DFT results

formula, space group, case, method, remark, result, measured
tetragonal Fe2P2Sr, #139, -, r²SCAN, -, shortest Fe–P bond length 2.29 Å; shortest Sr–P bond length 3.24 Å, -
rhombohedral Bi2InO6Sc, #146, -, r²SCAN, signs depend on the cell's orientation, piezoelectric tensor component e11 -0.11 C/m²; piezoelectric tensor component e14 -0.33 C/m²; piezoelectric tensor component e15 2.52 C/m²; piezoelectric tensor component e22 1.86 C/m²; piezoelectric tensor component e31 3.06 C/m²; piezoelectric tensor component e33 2.48 C/m², -
orthorhombic IrSr4Zn3, #25, -, r²SCAN, -, average volume per atom 29.5 Å3/atom, -
monoclinic AsSc6Se5, #12, -, isotropic Eliashberg theory in r2SCAN, -, superconducting critical temperature Tc from the isotropic Eliashberg equations 0.4 K, -
orthorhombic C5H7CdCl2NO2, #19, -, r2SCAN+rVV10, -, calculated band gap 3.72 eV, -
orthorhombic Fr2CmO3, #36, -, r²SCAN, -, minimum Cm–O interatomic distance 2.07 Å; shortest Fr–O bond length 3.05 Å, -
trigonal Mo2SSeTe2, #156, -, PBEsol, doubtful: it includes the strain energy of another functional's geometry, formation energy from the elements -0.46 eV per atom, -
orthorhombic CuS2Y, #62, -, r²SCAN, -, effective LO phonon energy ħω_LO 36 meV, -
tetragonal AgCo2Cu, #119, -, r²SCAN, -, D(E) averaged from about 0.4 eV below to about 0.4 eV above EF 0.608 states/eV per atom; spin polarisation of the electronic states near the Fermi level -52.09 %; maximum spin magnetic moment on a single atom 1.926 μ_B; total energy with respect to the P4mm-ordered phase 13.61 meV atom⁻¹, -
tetragonal Ag8Y, #139, -, r²SCAN, -, ωp 4.81 eV; root mean square (RMS) electron velocity on the Fermi surface 7.21 ×10⁵ m/s; ρλ 16.3 ×10⁻¹⁶ Ω m²; lowest plasma frequency ωp 4.43 eV; max. plasma freq. 5.51 eV; ρλ along the most favorable axis 12.8 ×10⁻¹⁶ Ω m², -
hexagonal MoSe2Te2V, #187, -, r2SCAN+rVV10, -, incompressibility 41 GPa, -
tetragonal BaHfLi2O4, #121, -, HSE06, -, ρ_calc 5.816 g cm⁻³; average nearest-neighbor distance 2.078 Å; a 5.548 Å; lattice parameter c 7.303 Å; ⟨d⟩ from the Hf site to its 4 NNs 1.958 Å, -
tetragonal Al5AuRh4, #123, -, r²SCAN, -, formation energy from the elements -0.98 eV per atom, -
tetragonal Fr3NaO8, #121, -, r2SCAN shifted to the HSE06 gap, -, long-wavelength refractive index 1.57; electronic contribution to the dielectric constant 2.46; n at 589 nm 1.61; optical anisotropy Δn in the long-wavelength limit 0.036; double refraction for 589 nm light 0.036; direct absorption edge (α = 1 μm⁻¹) 2.55 eV, -
monoclinic Sc3SeTe, #11, -, r²SCAN, -, Sc 3d partial density of states at the Fermi level per eV per Sc atom 0.87; Te 5s partial density of states at the Fermi level per eV per Te atom 0.007; Te 5p partial density of states at the Fermi level per eV per Te atom 0.043; Se 4p partial density of states at the Fermi level per eV per Se atom 0.032, -
tetragonal AsW, #129, -, MACE-MPA-0 (machine-learned potential), -, shear modulus (VRH average) 117.6 GPa; VRH-averaged elastic modulus E 300.2 GPa; second-order elastic constant C11 323.1 GPa; second-order elastic constant C12 163.9 GPa; second-order elastic constant C13 174.9 GPa; second-order elastic constant C33 337.9 GPa, -
SnSe, P21/m, "sheet, 4 layers", rVV10, "doubtful: the cells may differ in a second way, such as a distortion that only some of them made, so their differences needn't come from the stated change", energy of cleavage 0.49 J/m^2, -
La2Ge2Se, R-3m, -, r2SCAN+rVV10, -, electron occupation of the 4p subshell per selenium atom 4.5; centroid of the occupied Se 4p PDOS (EF = 0) -4.16 eV, -
tetragonal Nb6PbTaZr2, #123, spin-paired calculation, r²SCAN, -, formation energy from the elements -0.02 eV per atom, -
rhombohedral AlSbTeZn, #160, -, r2SCAN+rVV10, -, "r2SCAN-BTE κl ∥ a at 300 K 16.90 W/(m K); r2SCAN lattice thermal conductivity κL in the b direction at 300 K from the phonon Boltzmann equation 16.90 W/(m K); κL along c at 300 K (r2SCAN-BTE) 15.23 W/(m K); mean free path above which phonons carry half of the heat at 300 K (Boltzmann transport, r²SCAN) 98.4 nm; mean κ_lat at 300 K with no phonon–isotope scattering (r2SCAN phonon BTE) 16.92 W/(m K); four-phonon contribution to the total scattering rate of heat-carrying phonons at 300 K (BTE, r2SCAN) 16.3 %", -
KNdCuWO6, P21, -, HSE06, 4f moments left out, magnetic moment 0.00 μB/atom, -
tetragonal Ir2MgNb, #123, -, r²SCAN, "metallic, and in good metals electrons carry most of the heat", "Pugh ratio (K/G) 2.21; longitudinal sound velocity 4.58 km s⁻¹; transverse sound velocity 2.43 km s⁻¹; mean acoustic wave velocity 2.72 km s⁻¹; θD 324 K; κL,min 0.84 W/(m K)", -
orthorhombic AuSn4(001) on top of tetragonal CoGa3(100), -, -, r2SCAN+rVV10, -, d_min (film–substrate) 2.53 Å, -
triclinic LaO8Sr3Ti2, #1, -, r2SCAN+U, -, C45 -0.2 GPa; C46 -6.1 GPa; C56 9.2 GPa, -
rhombohedral Au4Ir3La8Pt, #166, -, r²SCAN, -, bare intraband plasma frequency ħω_p 3.44 eV; smallest principal Drude plasma energy ħω_p 3.25 eV; ħω of the lowest plasmon 11.18 eV; Q_LSP (−ε′/ε″) at 633 nm 0.86; fraction of incident sunlight absorbed by an opaque specimen 44 %; T_vis of a 10 nm film 45 %, -
alpha-NSe, -, at p = 2 GPa, r2SCAN+D3(BJ), -, a 9.310 Å; b 9.376 Å; lattice parameter c 6.262 Å; ρ_calc 4.670 g cm⁻³; average nearest-neighbor distance 1.786 Å; shortest center-to-vertex distance in the N coordination polyhedron 1.784 Å, "NSe (monoclinic, C2/c) at ambient pressure: density = 4.2 g/cm³; NSe (C2/c): a = 9.65, b = 9.73, c = 6.47 Å (on the paper's own axes)"
orthorhombic RhTa, #63, -, HSE06, doubtful: it includes the strain energy of another functional's geometry, formation energy from the elements -0.62 eV per atom, -
cubic Ba2GdO6U, #225, -, HSE06, -, calculated band gap 3.91 eV, -
rhombohedral Nb2W5, #166, -, HSE06, -, lowest zone-center optical phonon frequency (negative if imaginary) 145.0 cm-1, -
monoclinic Ag5LaSe4, #12, "under biaxial strain of +1.6% in the (100) plane, other dimensions fixed", SG4, -, strain-induced change in total energy 4.456 meV atom⁻¹; direction-averaged in-plane stress σip (positive for tension) 1.918 GPa, -
ilmenite-type calcium metastannate, -, under biaxial strain of -4.5% in the (0001) plane, TASK, -, calculated band gap 5.51 eV, "unstrained CaSnO3 (R-3): band gap = 4.4 eV (powder, optical absorption)"
CrCl2F, Immm, -, r2SCAN+U+rVV10, -, ρ_calc 3.13 g cm⁻³; decomposition energy (negative if stable) 20 meV atom⁻¹, -